Computed values

r2SCAN+rVV10 gives In2TeSe2 (I4_1md, no. 109) an isochoric heat capacity (50 K) of 57.0 J/(mol K), an isochoric heat capacity (100 K) of 93.0 J/(mol K), an isochoric heat capacity (200 K) of 114.5 J/(mol K), an isochoric heat capacity (298 K) of 120.0 J/(mol K), an isochoric heat capacity (600 K) of 123.5 J/(mol K) and an isochoric heat capacity (1000 K) of 124.5 J/(mol K).
r2SCAN predicts that CaSrSi (Pnma, no. 62) has an isochoric heat capacity (50 K) of 24.6 J/(mol K), an isochoric heat capacity (100 K) of 50.4 J/(mol K), an isochoric heat capacity (200 K) of 66.9 J/(mol K), an isochoric heat capacity (298 K) of 71.1 J/(mol K), an isochoric heat capacity (600 K) of 73.8 J/(mol K) and an isochoric heat capacity (1000 K) of 74.4 J/(mol K).
r2SCAN predicts that Mg4NF5 (C2/m) has an isochoric heat capacity (50 K) of 19 J/(mol K), an isochoric heat capacity (100 K) of 74 J/(mol K), an isochoric heat capacity (200 K) of 160 J/(mol K), an isochoric heat capacity (298 K) of 199 J/(mol K), an isochoric heat capacity (600 K) of 235 J/(mol K) and an isochoric heat capacity (1000 K) of 244 J/(mol K).
r2SCAN+U predicts that VCoO4 (C2/m, no. 12) has an isochoric heat capacity (50 K) of 6.6 J/(mol K), an isochoric heat capacity (100 K) of 29.4 J/(mol K), an isochoric heat capacity (200 K) of 74.4 J/(mol K), an isochoric heat capacity (298 K) of 102.0 J/(mol K), an isochoric heat capacity (600 K) of 133.2 J/(mol K) and an isochoric heat capacity (1000 K) of 143.4 J/(mol K).
r2SCAN predicts that A15 Nb3Si (Pm-3n, no. 223) has an isochoric heat capacity (50 K) of 24.4 J/(mol K), an isochoric heat capacity (100 K) of 61.2 J/(mol K), an isochoric heat capacity (200 K) of 86.8 J/(mol K), an isochoric heat capacity (298 K) of 93.6 J/(mol K), an isochoric heat capacity (600 K) of 98.0 J/(mol K) and an isochoric heat capacity (1000 K) of 99.2 J/(mol K).
r2SCAN gives Ag2SiSe3 (P2_1/c, no. 14) an isochoric heat capacity (50 K) of 68.4 J/(mol K), an isochoric heat capacity (100 K) of 104.4 J/(mol K), an isochoric heat capacity (200 K) of 130.8 J/(mol K), an isochoric heat capacity (298 K) of 139.8 J/(mol K), an isochoric heat capacity (600 K) of 147.0 J/(mol K) and an isochoric heat capacity (1000 K) of 148.8 J/(mol K).
In experiments on MgSiN2 (Pna21), the heat capacity is 61.72 J/(mol K) (polycrystal, 300 K, adiabatic calorimetry). r2SCAN predicts that chalcopyrite MgSiN2 (I-42d, no. 122) has an isochoric heat capacity (50 K) of 2.4 J/(mol K), an isochoric heat capacity (100 K) of 13.6 J/(mol K), an isochoric heat capacity (200 K) of 40.4 J/(mol K), an isochoric heat capacity (298 K) of 60.0 J/(mol K), an isochoric heat capacity (600 K) of 86.0 J/(mol K) and an isochoric heat capacity (1000 K) of 94.4 J/(mol K).
r2SCAN predicts that Ta2S3 (P6322) has an isochoric heat capacity (50 K) of 20.0 J/(mol K), an isochoric heat capacity (100 K) of 52.5 J/(mol K), an isochoric heat capacity (200 K) of 93.0 J/(mol K), an isochoric heat capacity (298 K) of 108.5 J/(mol K), an isochoric heat capacity (600 K) of 120.5 J/(mol K) and an isochoric heat capacity (1000 K) of 123.0 J/(mol K).
r2SCAN+U gives FeBaTeO6 (P312, no. 149) (remark: Force constants that were fitted to randomly displaced supercells do give a clearly imaginary mode, which these waves may have missed) an isochoric heat capacity (50 K) of 34.2 J/(mol K), an isochoric heat capacity (100 K) of 74.7 J/(mol K), an isochoric heat capacity (200 K) of 135.0 J/(mol K), an isochoric heat capacity (298 K) of 170.1 J/(mol K), an isochoric heat capacity (600 K) of 207.9 J/(mol K) and an isochoric heat capacity (1000 K) of 217.8 J/(mol K).
r2SCAN+rVV10 predicts that AgInSiSe4 (I-4) has an isochoric heat capacity (50 K) of 68.6 J/(mol K), an isochoric heat capacity (100 K) of 114.8 J/(mol K), an isochoric heat capacity (200 K) of 150.5 J/(mol K), an isochoric heat capacity (298 K) of 162.4 J/(mol K), an isochoric heat capacity (600 K) of 171.5 J/(mol K) and an isochoric heat capacity (1000 K) of 173.6 J/(mol K).
r2SCAN gives Cr4GeSe8 (F-43m, no. 216) an isochoric heat capacity (50 K) of 87 J/(mol K), an isochoric heat capacity (100 K) of 199 J/(mol K), an isochoric heat capacity (200 K) of 281 J/(mol K), an isochoric heat capacity (298 K) of 303 J/(mol K), an isochoric heat capacity (600 K) of 318 J/(mol K) and an isochoric heat capacity (1000 K) of 322 J/(mol K).
r2SCAN gives MgIr3Si7 (R-3c) an isochoric heat capacity (50 K) of 41 J/(mol K), an isochoric heat capacity (100 K) of 118 J/(mol K), an isochoric heat capacity (200 K) of 206 J/(mol K), an isochoric heat capacity (298 K) of 239 J/(mol K), an isochoric heat capacity (600 K) of 265 J/(mol K) and an isochoric heat capacity (1000 K) of 271 J/(mol K).
r2SCAN+rVV10 gives ZnCdTeSe (R3m, no. 160) an isochoric heat capacity (50 K) of 42.8 J/(mol K), an isochoric heat capacity (100 K) of 74.0 J/(mol K), an isochoric heat capacity (200 K) of 92.0 J/(mol K), an isochoric heat capacity (298 K) of 96.0 J/(mol K), an isochoric heat capacity (600 K) of 98.8 J/(mol K) and an isochoric heat capacity (1000 K) of 99.6 J/(mol K).
r2SCAN gives Ga4CdP4S (R3m, no. 160) an isochoric heat capacity (50 K) of 54 J/(mol K), an isochoric heat capacity (100 K) of 117 J/(mol K), an isochoric heat capacity (200 K) of 192 J/(mol K), an isochoric heat capacity (298 K) of 220 J/(mol K), an isochoric heat capacity (600 K) of 241 J/(mol K) and an isochoric heat capacity (1000 K) of 247 J/(mol K).
r2SCAN predicts that Mg3B7O13F boracite has an isochoric heat capacity (50 K) of 14 J/(mol K), an isochoric heat capacity (100 K) of 77 J/(mol K), an isochoric heat capacity (200 K) of 211 J/(mol K), an isochoric heat capacity (298 K) of 314 J/(mol K), an isochoric heat capacity (600 K) of 480 J/(mol K) and an isochoric heat capacity (1000 K) of 550 J/(mol K).
r2SCAN+U gives MnHfSnO6 (P42nm) an isochoric heat capacity (50 K) of 19.8 J/(mol K), an isochoric heat capacity (100 K) of 59.4 J/(mol K), an isochoric heat capacity (200 K) of 126.9 J/(mol K), an isochoric heat capacity (298 K) of 165.6 J/(mol K), an isochoric heat capacity (600 K) of 206.1 J/(mol K) and an isochoric heat capacity (1000 K) of 217.8 J/(mol K).